DFT results

anti-CdCl2-type Cs2O (R-3m); PBEsol; lowest optical phonon at the zone centre (negative if imaginary) 51.50 cm⁻¹
SnSiS3 (R3c); PBE0@PBE; theoretical band gap 1.92 eV
Mg2TiO4 (P4122); r2SCAN+rVV10; energy of formation -3.21 eV/atom; vs measured: Mg2TiO4 (Fd-3m): formation enthalpy = -2163.3 kJ/mol (298 K)
InAl2P2As (P3m1); GFN1-xTB (tight binding); bulk modulus 68 GPa
Co2O2(SO4)·3H2O (P1); r2SCAN+rVV10; volume 9.5 Å³/atom
full-Heusler HfNi2Sn; PBEsol; volume 14.8 Å³/atom; vs measured: volume = 15.19 Å³/atom (diffraction)
HfZrSe2S4 (Pm); r2SCAN+D4; energy of formation -1.35 eV/atom
ScPd2Ga (Fm-3m); r2SCAN, from the optical spectrum; plasma energy of the free electrons 5.94 eV
TiGeSb (P4/nmm); r2SCAN+rVV10; energy of formation -0.48 eV/atom
Cu2O (Pn-3m); WC; hole mass (harmonic mean over directions) 0.359 m_e; vs measured: hole mass = 0.56 m_e
ZnO, (0001) plane strained biaxially by -0.8%; PET-MAD-S 1.6 (machine-learned potential); energy relative to the unstrained cell 1.061 meV/atom; mean in-plane stress, positive in tension -1.812 GPa
LiB3O5 (Pna21); r2SCAN; density 2.99 g/cm³; energy above competing phases 38 meV/atom; cohesive energy 6.37 eV/atom; vs measured: LiB3O5 (orthorhombic, Pna21): density = 2.475 g/cm³ (single crystal)
rhombohedral GeTe, (0001) plane strained biaxially by -1%; GLLB-SC; hole mass (harmonic mean over directions) 0.219 m_e; vs measured: GeTe (R3m): hole mass = 0.3 m_e (2e+20 carriers per cm³, density-of-states)
rock-salt HfC (Fm-3m); r2SCAN; phonon-limited resistivity at 300 K 13.0 μΩ cm; vs measured: resistivity = 45 μΩ cm (rock salt)
tetragonal BaO2 (I4/mmm), (001) plane strained biaxially by -2.4%; r2SCAN (remark: without LO-TO splitting); top optical phonon 903 cm-1; vs measured: unstrained BaO2 (I4/mmm): highest zone-centre phonon = 843 cm⁻¹ (powder, Raman)
LuScSi2O7 (C2), neutral vacant O site (site 4 of 4), 33 atoms per supercell; PBEsol; theoretical widest gap near the Fermi level 2.798 eV; theoretical gap between filled and empty levels 2.798 eV
h-WO3 (P6/mmm), [11-20], [1-100] shear strain component = +3%; HSE06@PBE; theoretical band gap 2.14 eV; vs measured: WO3 (hexagonal, P6/mmm): optical gap = 3.17 eV (nanostructure, hydrothermal nanosheet film grown with 20% ethanol, UV-Vis Tauc plot)
cassiterite (SnO2), (001) plane strained biaxially by -4.5%; PBEsol; lowest optical phonon at the zone centre (negative if imaginary) 35.90 cm⁻¹; mean lattice thermal conductivity at 300 K 24.27 W/(m K); lattice thermal conductivity across the c axis at 300 K 22.70 W/(m K); mean lattice thermal conductivity at 300 K with a single isotope of each element 24.96 W/(m K); vs measured: unstrained SnO2 (P42/mnm): thermal conductivity = 0.302 W/(cm K), or 30.2 W/(m K) (ceramic, 310.5 K, 98 wt% SnO2, bulk density 6.56 g/cm3); unstrained SnO2 (rutile, P42/mnm): thermal conductivity = 55 W/(m K) (in the basal plane)
LiMgAu2 (Fm-3m); r2SCAN, for the best-conducting or the mean polarisation; energy of the lowest plasmon for the best-conducting or the mean polarisation 6.60 eV
Rb2CaSnPo4 (Cmc21); r2SCAN+rVV10; shear modulus 7 GPa; Young's modulus 20 GPa
Cs2AuF (Cmcm); G0W0 from r2SCAN (with r2SCAN's spin-orbit coupling added); theoretical least direct gap by G0W0 with spin-orbit coupling 3.99 eV; theoretical excess of the least direct gap over the band gap by G0W0 with spin-orbit coupling 0.07 eV
Hf2ZrTiN4 (I-4m2); r2SCAN; elastic constant C33 571.3 GPa; elastic constant C44 138.7 GPa; Poisson's ratio (Hill average) 0.241; longitudinal speed of sound in a polycrystal 7.027 km/s; transverse speed of sound in a polycrystal 4.103 km/s; elastic Debye temperature 604.1 K
LiCaBi (Pnma); r2SCAN+rVV10; energy of formation -0.97 eV/atom
BaInAl3 (I4mm); r2SCAN; density 4.41 g/cm³; energy above competing phases 15 meV/atom; cohesive energy 3.37 eV/atom; states at Fermi level 0.24 per eV per atom
KH4ClF4 (C2), gap: G0W0, wavelength: 157, thickness: 500; an independent-particle absorption spectrum (r2SCAN+rVV10, shifted to G0W0's gap); theoretical height of the onset of absorption above the band gap 0.02 eV; refractive index at 157 nm 1.48; birefringence at 157 nm 0.105
URhPtGaGe (P4/nmm); r2SCAN; largest atomic moment 2.44 μB; magnetisation 0.00 T; size of the spin polarisation at Fermi level 0.0 %; lead of parallel spins over the best other order -99 meV per magnetic atom
Sr2AgCd (Fm-3m); PBEsol with the coupling to phonons; Sommerfeld coefficient γ 11.08 mJ/(mol K²)
AlBNP (P3m1), uniaxial strain ∥ [11-20]: +1%; PBEsol; Poisson's ratio (Hill average) 0.221; longitudinal speed of sound in a polycrystal 10.33 km/s; transverse speed of sound in a polycrystal 6.185 km/s; elastic Debye temperature 902.7 K
Na2LiF3 (C2/m); PBEsol; energy of formation -2.75 eV/atom
Y3MgN (Pm-3m); r2SCAN; volume 23.2 Å³/atom
t-HfO2; HSE06@PBE; theoretical band gap 6.41 eV; vs measured: HfO2 (phase not stated): band gap = 5.65 eV (indirect)
InAlO3 (R3m); PW91; lowest optical phonon at the zone centre (negative if imaginary) 177.6 cm⁻¹